DFT results

Q: What does DFT (r2SCAN) give for triclinic NbVF6 (space group P-1)?
A: The density ρ is 3.70 g/cm3, the energy relative to competing phases is 4 meV atom⁻¹ and the E_coh is 5.24 eV atom⁻¹.

Task: estimate the DFT (r2SCAN) result for CuFe2InTe4 (space group I-42m).
Answer: magnetic moment per atom 0.0 Bohr magnetons per atom

Task: estimate the DFT (r2SCAN) result for tetragonal NdPd2Pt (space group P4/mmm) (species: N2).
Answer: energy released on N2 uptake 1.13 eV per molecule and N2 mass uptake (step 1) 0.6 %

Task: estimate the optB88-vdW result for L10 titanium aluminide (-3% biaxial strain in the (001) plane).
Answer: basal-plane ρλ 7.801 10⁻¹⁶ Ω m², (ρλ)_c 9.150 10⁻¹⁶ Ω m² and average in-plane stress (σxx + σyy)/2 (tensile > 0) -5.595 GPa

Task: estimate the DFT (r2SCAN) result for monoclinic BaZnNpN3 (space group P21/m).
Answer: formation energy per atom -1.0 eV atom⁻¹

Q: What does GW (G0W0@r²SCAN) give for orthorhombic BaBiO2I (space group Cmcm) (start: r²SCAN)?
A: The theoretical VBM–CBM gap is 4.5 eV.

Q: What does r²SCAN+U, with Yb³⁺ and U = 5 eV give for Ba3Yb2O5Te (space group P4/mmm) (U: 5, valence: 3)?
A: The position of the highest occupied 4f level (r2SCAN+U) is -3.8 eV and the lowest-lying empty 4f level position calculated with r2SCAN + Hubbard U is 2.1 eV.

Task: estimate the DFT (r2SCAN) result for orthorhombic Tl2SnO3 (space group Cmcm).
Answer: magnetic moment per atom 0.0 Bohr magnetons per atom

Task: estimate the r²SCAN+U result for tetragonal KLaCoO4 (space group P4/nmm).
Answer: density ρ 5.16 g/cm3, energy relative to competing phases 65 meV atom⁻¹ and density of states at the Fermi energy 0.11 per eV per atom

Task: estimate the DFT (r2SCAN) result for weberite-type La3TaO7 (space group Cmcm).
Answer: magnetic moment per atom 0.0 Bohr magnetons per atom

Task: estimate the DFT (r2SCAN) result for cubic thorium hexaboride (space group Pm-3m).
Answer: V/N 10 Å^3/atom
In the lab, it shows a volume of 9.80 Å³/atom (diffraction).

Task: estimate the DFT (PBEsol) result for tetragonal HfZrSiN3 (space group I4mm).
Answer: softest optical mode frequency at q = 0 (negative if unstable) -377.6 cm⁻¹